Simulation summary

the Bethe-Salpeter equation (on r²SCAN's bands) predicts that Be(OH)F (space group Pmn21, #31) (gap: G0W0) has a BSE binding energy of the lowest singlet exciton of 1.237 eV, an energy offset ΔE of the lowest optically bright exciton from the lowest singlet state of 0.000 meV, an energy difference ΔE between the first non-dark singlet state and the lowest singlet state of 0.000 meV, a total oscillator strength of the lowest bright exciton of 2.18 per nm³, a first bright exciton's oscillator strength in its most strongly absorbed polarisation of 6.5 per nm³ and a singlet–triplet exchange splitting of the lowest exciton of 131.0 meV.

the Bethe-Salpeter equation (on r²SCAN's bands) predicts that Na2WO4 (space group Fd-3m) (gap: G0W0) has a BSE binding energy of the lowest singlet exciton of 2.991 eV, an energy offset ΔE of the lowest optically bright exciton from the lowest singlet state of 281 meV, an energy difference ΔE between the first non-dark singlet state and the lowest singlet state of 281 meV, a total oscillator strength of the lowest bright exciton of 1.27 per nm³, a first bright exciton's oscillator strength in its most strongly absorbed polarisation of 1.3 per nm³ and a singlet–triplet exchange splitting of the lowest exciton of 521.7 meV.

the Bethe-Salpeter equation (on r²SCAN's bands) predicts that strontium silicofluoride (SrSiF6) (space group F-43m, #216) (gap: G0W0) has a BSE binding energy of the lowest singlet exciton of 1.921 eV, an energy offset ΔE of the lowest optically bright exciton from the lowest singlet state of 720 meV, an energy difference ΔE between the first non-dark singlet state and the lowest singlet state of 720 meV, a total oscillator strength of the lowest bright exciton of 14.15 per nm³ and a first bright exciton's oscillator strength in its most strongly absorbed polarisation of 14.2 per nm³.

the Bethe-Salpeter equation (on r²SCAN's bands) predicts that CuNbO2F2 (space group Cmcm, #63) has a BSE binding energy of the lowest singlet exciton of 0.422 eV, an energy offset ΔE of the lowest optically bright exciton from the lowest singlet state of 0.000 meV, a total oscillator strength of the lowest bright exciton of 0.72 per nm³, a first bright exciton's oscillator strength in its most strongly absorbed polarisation of 2.2 per nm³ and a singlet–triplet exchange splitting of the lowest exciton of 25.0 meV.

the Bethe-Salpeter equation (on r²SCAN's bands) gives NH4AgCl4 (space group P-4, #81) a BSE binding energy of the lowest singlet exciton of 1.423 eV, an energy offset ΔE of the lowest optically bright exciton from the lowest singlet state of 562 meV, a total oscillator strength of the lowest bright exciton of 0.19 per nm³, a first bright exciton's oscillator strength in its most strongly absorbed polarisation of 0.3 per nm³ and a singlet–triplet exchange splitting of the lowest exciton of 290.8 meV.

the Bethe-Salpeter equation (on r²SCAN's bands) gives tetragonal barium molybdate(VI) a BSE binding energy of the lowest singlet exciton of 2.200 eV, an energy offset ΔE of the lowest optically bright exciton from the lowest singlet state of 369 meV, a total oscillator strength of the lowest bright exciton of 0.29 per nm³, a first bright exciton's oscillator strength in its most strongly absorbed polarisation of 0.9 per nm³ and a singlet–triplet exchange splitting of the lowest exciton of 304.8 meV.

the Bethe-Salpeter equation (on r²SCAN's bands) gives CsCuO2 (space group Immm) a BSE binding energy of the lowest singlet exciton of 1.967 eV, an energy offset ΔE of the lowest optically bright exciton from the lowest singlet state of 1396 meV, an energy difference ΔE between the first non-dark singlet state and the lowest singlet state of 1396 meV, a total oscillator strength of the lowest bright exciton of 7.46 per nm³, a first bright exciton's oscillator strength in its most strongly absorbed polarisation of 22.4 per nm³ and a singlet–triplet exchange splitting of the lowest exciton of 608.8 meV.

the Bethe-Salpeter equation (on r²SCAN's bands) gives K2LiAlH3F3 (space group R3m, #160) a BSE binding energy of the lowest singlet exciton of 1.173 eV, an energy offset ΔE of the lowest optically bright exciton from the lowest singlet state of 0.000 meV, a total oscillator strength of the lowest bright exciton of 9.49 per nm³, a first bright exciton's oscillator strength in its most strongly absorbed polarisation of 14.2 per nm³ and a singlet–triplet exchange splitting of the lowest exciton of 607.6 meV.

the Bethe-Salpeter equation (on r²SCAN's bands) predicts that Cs2RbCoCl6 (space group Fm-3m, #225) has a BSE binding energy of the lowest singlet exciton of 2.793 eV, an energy offset ΔE of the lowest optically bright exciton from the lowest singlet state of 1892 meV and a singlet–triplet exchange splitting of the lowest exciton of 626.1 meV.

the Bethe-Salpeter equation (on r²SCAN's bands) predicts that Nb(BO3)(TeO3) (space group P21, #4) has a BSE binding energy of the lowest singlet exciton of 1.196 eV, an energy offset ΔE of the lowest optically bright exciton from the lowest singlet state of 570 meV and a singlet–triplet exchange splitting of the lowest exciton of 76.7 meV.

Experimentally, CuScO2 (R-3m) has an exciton binding of 0.38 eV (the top of a reported range from 0.3 eV). the Bethe-Salpeter equation (on r²SCAN's bands) gives delafossite CuScO2 (space group R-3m) a BSE binding energy of the lowest singlet exciton of 0.297 eV, an energy offset ΔE of the lowest optically bright exciton from the lowest singlet state of 0.000 meV, an energy difference ΔE between the first non-dark singlet state and the lowest singlet state of 0.000 meV, a total oscillator strength of the lowest bright exciton of 4.21 per nm³ and a first bright exciton's oscillator strength in its most strongly absorbed polarisation of 6.3 per nm³.

the Bethe-Salpeter equation (on r²SCAN's bands) predicts that Ca(OH)F (space group P213, #198) (gap: G0W0) has a BSE binding energy of the lowest singlet exciton of 1.127 eV, an energy offset ΔE of the lowest optically bright exciton from the lowest singlet state of 0.000 meV, an energy difference ΔE between the first non-dark singlet state and the lowest singlet state of 0.000 meV, a total oscillator strength of the lowest bright exciton of 4.48 per nm³, a first bright exciton's oscillator strength in its most strongly absorbed polarisation of 4.5 per nm³ and a singlet–triplet exchange splitting of the lowest exciton of 211.2 meV.

the Bethe-Salpeter equation (on r²SCAN's bands) predicts that BPH4 (space group Amm2) has a BSE binding energy of the lowest singlet exciton of 1.092 eV, an energy offset ΔE of the lowest optically bright exciton from the lowest singlet state of 0.000 meV, a total oscillator strength of the lowest bright exciton of 11.72 per nm³, a first bright exciton's oscillator strength in its most strongly absorbed polarisation of 35.2 per nm³ and a singlet–triplet exchange splitting of the lowest exciton of 304.5 meV.

the Bethe-Salpeter equation (on r²SCAN's bands) predicts that Na3PO2S2 (space group Cmc21) (gap: G0W0) has a BSE binding energy of the lowest singlet exciton of 1.335 eV, an energy offset ΔE of the lowest optically bright exciton from the lowest singlet state of 63 meV, an energy difference ΔE between the first non-dark singlet state and the lowest singlet state of 63 meV, a total oscillator strength of the lowest bright exciton of 0.22 per nm³, a first bright exciton's oscillator strength in its most strongly absorbed polarisation of 0.7 per nm³ and a singlet–triplet exchange splitting of the lowest exciton of 525.3 meV.

the Bethe-Salpeter equation (on r²SCAN's bands) gives LiMg3GaO5 (space group Cm) a BSE binding energy of the lowest singlet exciton of 0.497 eV and an energy offset ΔE of the lowest optically bright exciton from the lowest singlet state of 0.000 meV.

the Bethe-Salpeter equation (on r²SCAN's bands) gives Hg2SnCl6 (space group C2/m, #12) a BSE binding energy of the lowest singlet exciton of 0.540 eV, an energy offset ΔE of the lowest optically bright exciton from the lowest singlet state of 0.000 meV, an energy difference ΔE between the first non-dark singlet state and the lowest singlet state of 0.000 meV, a total oscillator strength of the lowest bright exciton of 4.07 per nm³, a first bright exciton's oscillator strength in its most strongly absorbed polarisation of 12.2 per nm³ and a singlet–triplet exchange splitting of the lowest exciton of 436.5 meV.

the Bethe-Salpeter equation (on r²SCAN's bands) predicts that lithium scandium oxide (LiScO2) (space group I41/amd, #141) has a BSE binding energy of the lowest singlet exciton of 0.524 eV, a splitting between the lowest singlet exciton and the first bright exciton of 239 meV and a singlet–triplet exchange splitting of the lowest exciton of 31.4 meV.

the Bethe-Salpeter equation (on r²SCAN's bands) predicts that LaAuO2(SeO4) (space group P-1, #2) (gap: HSE06) has a BSE binding energy of the lowest singlet exciton of 1.691 eV and a singlet–triplet exchange splitting of the lowest exciton of 390.1 meV.

the Bethe-Salpeter equation (on r²SCAN's bands) gives Sr2NbO3N (space group Cc, #9) a BSE binding energy of the lowest singlet exciton of 0.568 eV, an energy offset ΔE of the lowest optically bright exciton from the lowest singlet state of 0.000 meV, an energy difference ΔE between the first non-dark singlet state and the lowest singlet state of 0.000 meV, a total oscillator strength of the lowest bright exciton of 0.11 per nm³, a first bright exciton's oscillator strength in its most strongly absorbed polarisation of 0.3 per nm³ and a singlet–triplet exchange splitting of the lowest exciton of 111.5 meV.

the Bethe-Salpeter equation (on r²SCAN's bands) gives BrCl3 (space group P21) a BSE binding energy of the lowest singlet exciton of 1.281 eV, an energy offset ΔE of the lowest optically bright exciton from the lowest singlet state of 466 meV, a total oscillator strength of the lowest bright exciton of 0.29 per nm³, a first bright exciton's oscillator strength in its most strongly absorbed polarisation of 0.9 per nm³ and a singlet–triplet exchange splitting of the lowest exciton of 585.0 meV.

In experiments on BN (P63/mmc), the exciton binding energy is 130 meV (hexagonal). the Bethe-Salpeter equation (on r²SCAN's bands) gives h-boron nitride (space group P63/mmc, #194) (gap: G0W0) a BSE binding energy of the lowest singlet exciton of 1.012 eV, an energy offset ΔE of the lowest optically bright exciton from the lowest singlet state of 71 meV, an energy difference ΔE between the first non-dark singlet state and the lowest singlet state of 71 meV, a total oscillator strength of the lowest bright exciton of 25.96 per nm³, a first bright exciton's oscillator strength in its most strongly absorbed polarisation of 38.9 per nm³ and a singlet–triplet exchange splitting of the lowest exciton of 118.8 meV.

the Bethe-Salpeter equation (on r²SCAN's bands) predicts that K2InNbS4 (space group I-42m, #121) has a BSE binding energy of the lowest singlet exciton of 0.603 eV, an energy offset ΔE of the lowest optically bright exciton from the lowest singlet state of 118 meV, a total oscillator strength of the lowest bright exciton of 2.11 per nm³, a first bright exciton's oscillator strength in its most strongly absorbed polarisation of 6.3 per nm³ and a singlet–triplet exchange splitting of the lowest exciton of 42.0 meV.

the Bethe-Salpeter equation (on r²SCAN's bands) gives Hg2Zn2(SO4)3 (space group Cc, #9) a BSE binding energy of the lowest singlet exciton of 1.017 eV, an energy offset ΔE of the lowest optically bright exciton from the lowest singlet state of 0.000 meV, an energy difference ΔE between the first non-dark singlet state and the lowest singlet state of 0.000 meV, a total oscillator strength of the lowest bright exciton of 1.37 per nm³, a first bright exciton's oscillator strength in its most strongly absorbed polarisation of 4.1 per nm³ and a singlet–triplet exchange splitting of the lowest exciton of 910.1 meV.

the Bethe-Salpeter equation (on r²SCAN's bands) gives HgZnCl4 (space group P-42c) a BSE binding energy of the lowest singlet exciton of 0.613 eV, an energy offset ΔE of the lowest optically bright exciton from the lowest singlet state of 0.000 meV, a total oscillator strength of the lowest bright exciton of 1.26 per nm³, a first bright exciton's oscillator strength in its most strongly absorbed polarisation of 3.8 per nm³ and a singlet–triplet exchange splitting of the lowest exciton of 452.5 meV.

the Bethe-Salpeter equation (on r²SCAN's bands) gives RbNaF2 (space group R-3m, #166) a BSE binding energy of the lowest singlet exciton of 1.471 eV, an energy offset ΔE of the lowest optically bright exciton from the lowest singlet state of 0.000 meV, an energy difference ΔE between the first non-dark singlet state and the lowest singlet state of 0.000 meV, a total oscillator strength of the lowest bright exciton of 2.66 per nm³, a first bright exciton's oscillator strength in its most strongly absorbed polarisation of 8.0 per nm³ and a singlet–triplet exchange splitting of the lowest exciton of 175.5 meV.

the Bethe-Salpeter equation (on r²SCAN's bands) predicts that InPS4 (space group I-4, #82) (gap: G0W0) has a BSE binding energy of the lowest singlet exciton of 0.399 eV, an energy offset ΔE of the lowest optically bright exciton from the lowest singlet state of 53 meV, a total oscillator strength of the lowest bright exciton of 1.80 per nm³, a first bright exciton's oscillator strength in its most strongly absorbed polarisation of 5.4 per nm³ and a singlet–triplet exchange splitting of the lowest exciton of 138.3 meV.

the Bethe-Salpeter equation (on r²SCAN's bands) predicts that CsRb2H2(BH4) (space group P3m1) has a BSE binding energy of the lowest singlet exciton of 1.168 eV, an energy offset ΔE of the lowest optically bright exciton from the lowest singlet state of 0.000 meV, a total oscillator strength of the lowest bright exciton of 2.41 per nm³, a first bright exciton's oscillator strength in its most strongly absorbed polarisation of 3.6 per nm³ and a singlet–triplet exchange splitting of the lowest exciton of 335.9 meV.

the Bethe-Salpeter equation (on r²SCAN's bands) gives Na2GeO3 (space group Cmc21) (gap: G0W0) a BSE binding energy of the lowest singlet exciton of 1.130 eV, an energy offset ΔE of the lowest optically bright exciton from the lowest singlet state of 0.000 meV, an energy difference ΔE between the first non-dark singlet state and the lowest singlet state of 0.000 meV, a total oscillator strength of the lowest bright exciton of 0.33 per nm³, a first bright exciton's oscillator strength in its most strongly absorbed polarisation of 1.0 per nm³ and a singlet–triplet exchange splitting of the lowest exciton of 324.8 meV.

the Bethe-Salpeter equation (on r²SCAN's bands) gives CsZrBrCl6 (space group P-1, #2) a BSE binding energy of the lowest singlet exciton of 1.653 eV, an energy offset ΔE of the lowest optically bright exciton from the lowest singlet state of 879 meV, a total oscillator strength of the lowest bright exciton of 0.11 per nm³, a first bright exciton's oscillator strength in its most strongly absorbed polarisation of 0.3 per nm³ and a singlet–triplet exchange splitting of the lowest exciton of 675.4 meV.

the Bethe-Salpeter equation (on r²SCAN's bands) gives ilmenite-type sodium metaniobate (space group R-3, #148) (gap: HSE06) a BSE binding energy of the lowest singlet exciton of 1.404 eV, an energy offset ΔE of the lowest optically bright exciton from the lowest singlet state of 148 meV, an energy difference ΔE between the first non-dark singlet state and the lowest singlet state of 36 meV, a total oscillator strength of the lowest bright exciton of 0.47 per nm³, a first bright exciton's oscillator strength in its most strongly absorbed polarisation of 0.7 per nm³ and a singlet–triplet exchange splitting of the lowest exciton of 236.8 meV.

the Bethe-Salpeter equation (on r²SCAN's bands) predicts that CaGaBr3 (space group R-3, #148) has a BSE binding energy of the lowest singlet exciton of 0.567 eV, an energy difference ΔE between the first non-dark singlet state and the lowest singlet state of 26 meV and a singlet–triplet exchange splitting of the lowest exciton of 582.1 meV.

the Bethe-Salpeter equation (on r²SCAN's bands) predicts that AgTiO2F (space group Ima2, #46) has a BSE binding energy of the lowest singlet exciton of 0.405 eV, an energy offset ΔE of the lowest optically bright exciton from the lowest singlet state of 0.000 meV, a total oscillator strength of the lowest bright exciton of 0.94 per nm³ and a first bright exciton's oscillator strength in its most strongly absorbed polarisation of 2.8 per nm³.